Simulation summary

| formula | symmetry | case | theory | remark | result | measured |
|---|---|---|---|---|---|---|
| clinoenstatite (MgSiO3) | P21/c | Si vacancy, site 4e at 0.46 0.16 0.25 | DFT-HSE06 | further charges may be stable | E(+2/+1) - E_VBM 0.43 eV; E_CBM - E(+2/+1) 6.31 eV; E(+1/0) - E_VBM 1.46 eV; E_CBM - E(+1/0) 5.27 eV; E(0/-4) - E_VBM 3.24 eV; E_CBM - E(0/-4) 3.49 eV | - |
| Ca3Ni2V3O12 | #122 | - | r2SCAN+U | - | minimum vanadium–oxygen bond distance d_min 1.72 Å; minimum nickel–oxygen bond distance d_min 2.03 Å; minimum calcium–oxygen bond distance d_min 2.34 Å | - |
| Pnnm RuP2(101) on Fm-3m PbSe(100) | - | - | r2SCAN+rVV10 with HSE06 band edges | - | valence band offset E_v(RuP2) − E_v(PbSe) 0.0499 eV; conduction band offset E_c(RuP2) − E_c(PbSe) 0.785 eV | - |
| elpasolite Cs2NaYF6 | Fm-3m | gap: HSE06, wavelength: 193, thickness: 500 | r2SCAN+rVV10 with independent particles and HSE06's gap, at 193 nm | - | n at 193 nm (for ħω < direct E_g) 1.61; birefringence at 193 nm (if below the direct band gap) 0.000 | - |
| Sr2ZnAl6 | #12 | fixed Ca2ZnAl6 cell | DFT-r2SCAN | - | average DOS within approximately ±0.2 eV of the Fermi level 0.327 states/eV per atom | - |
| CdI2-type HfS2 | - | S self-interstitial | r2SCAN+rVV10 with HSE06 band edges | - | lattice relaxation energy for electron capture by the +2 charge state 0.98 eV; mean phonon energy of the q → q − 1 electron-capture transition with q = +2 20 meV; classical energy barrier to non-radiative electron capture by the defect in charge state +2 0.01 eV | - |
| SrSnTe2 | #123 | hole carriers | r2SCAN + SOC | The undoped crystal's own electrons and holes change the coefficient by 10 μV/K or more up to 10¹⁸ per cm³ at 600 K and up to 10¹⁹ at 900 K, and the second set's often at heavier doping and lower temperature too. Those values hang on the gap, and on giving electrons and holes the same relaxation time. r2SCAN usually makes a gap too narrow. HSE06 gives these bands a gap of 0.50 eV | maximum S²σ/τ at 300 K for abs(S) ≥ 100 μV/K 2.4 ×10¹⁰ W/(m K² s); maximum S²σ/τ at 600 K for abs(S) ≥ 100 μV/K 44 ×10¹⁰ W/(m K² s); maximum S²σ/τ at 900 K for abs(S) ≥ 100 μV/K 88 ×10¹⁰ W/(m K² s) | - |
| GaAlAs2 | Pmn21 | - | DFT-PBEsol | - | lowest ω_opt(Γ) (< 0 if imaginary) 58.75 1/cm; average lattice thermal conductivity at 300 K 29.78 W/m-K; average lattice thermal conductivity of the isotopically pure crystal at 300 K 30.13 W/m-K | Al0.5Ga0.5As (alloy, F-43m): thermal conductivity = 11 W/(m K) (alloy) |
| NaLaYAg | #99 | - | DFT-HSE06 | - | calculated band gap 0.00 eV | - |
| Na4NpO4(OH)3·2H2O | #2 | - | DFT-r2SCAN | - | calculated direct gap E_g^dir 1.72 eV; calculated band gap in the presence of spin-orbit coupling 1.46 eV | - |
| Zr(PO4)F | C2/c | - | DFT-r2SCAN | - | incompressibility 57 GPa | - |
| Pnma Pd3B (010) contact on Pnma LaInO3 (110) | - | - | r2SCAN+rVV10 with HSE06 band edges | this method failed a lab check: a barrier's change between two metals on one substrate | n-type Schottky barrier 2.09 eV; p-type Schottky barrier 2.26 eV | - |
| LaNiGe | #109 | - | DFT-HSE06 | doubtful: it includes the strain energy of another functional's geometry | heat of formation -0.78 eV per atom | - |
| Al4GeO8 | #12 | - | G0W0 from r2SCAN | - | calculated difference between the direct and fundamental G0W0 band gaps without excitonic effects 0.06 eV | - |
| Cr4Mn5Al | P4/mmm | - | DFT-r2SCAN | - | average QTAIM charge of Cr 0.15 e; average QTAIM charge of Mn -0.18 e; average QTAIM charge of Al 0.29 e | - |
| alpha-ZnP2O6 | - | missing O atom, site (0.15, 0.49, 0.46), multiplicity 8, Wyckoff letter f | DFT-HSE06 | further charges may be stable | E(+2/0) - E_VBM 3.19 eV; E_CBM - E(+2/0) 3.89 eV; E(0/-1) - E_VBM 5.61 eV; E_CBM - E(0/-1) 1.47 eV; E(-1/-2) - E_VBM 5.70 eV; E_CBM - E(-1/-2) 1.38 eV | - |
| LiO2 | #61 | - | DFT-r2SCAN | - | volume 9.6 Å3/atom | LiO2 (Fm-3m): volume = 8.59 Å³/atom (diffraction) |
| Rb2Ga2Sb2Se | C2/m | - | DFT-HSE06 | - | calculated band gap 0.53 eV | - |
| ZrCu4Al8 | I4/mmm | - | DFT-r2SCAN | - | calculated band gap 0.00 eV | - |
| Ta2NbO8 | Cmm2 | - | DFT-r2SCAN | - | density 6.15 g/cc; energy relative to competing phases 120 meV/atom; cohesive energy per atom 6.87 eV per atom; total density of states (TDOS) at E_F 0.25 per eV per atom | - |
| monoclinic Ga2O3 | - | pair made of an Al dopant on a Ga site and a C dopant on an O site | DFT-r2SCAN | Al_Ga–C_O(+4) has rearranged away from the named sites; Al_Ga–C_O(+2) has rearranged away from the named sites; the host may rearrange around Al_Ga–C_O(+2) | E(+4/+2) - E_VBM 1.29 eV | - |
| Pa2O4Se | R-3m | - | r2SCAN shifted to the HSE06 gap + SOC | - | zero-frequency electronic refractive index 3.00; electronic dielectric constant 9.03; refractive index at 589 nm 3.47; long-wavelength birefringence 0.031; birefringence at 589 nm 0.233; direct absorption onset at α = 1 μm⁻¹ 1.51 eV | - |
| SrPbAlNbO6 | #216 | - | Hartree-Fock | doubtful: it includes the strain energy of another functional's geometry | energy relative to the composition-weighted average of Sr2AlNbO6 and Pb2AlNbO6 in their Fm-3m forms 0.650 meV/atom | - |
| Nb2AuN | #63 | - | DFT-r2SCAN | - | 4d orbital population per Nb atom (occupied states) 3.9; barycentre of the filled part of the Nb 4d band referenced to the Fermi energy -3.10 eV; 5d orbital population per Au atom (occupied states) 9.5; barycentre of the filled part of the Au 5d band referenced to the Fermi energy -5.16 eV; 2p orbital population per N atom (occupied states) 4.0; barycentre of the filled part of the N 2p band referenced to the Fermi energy -6.38 eV | - |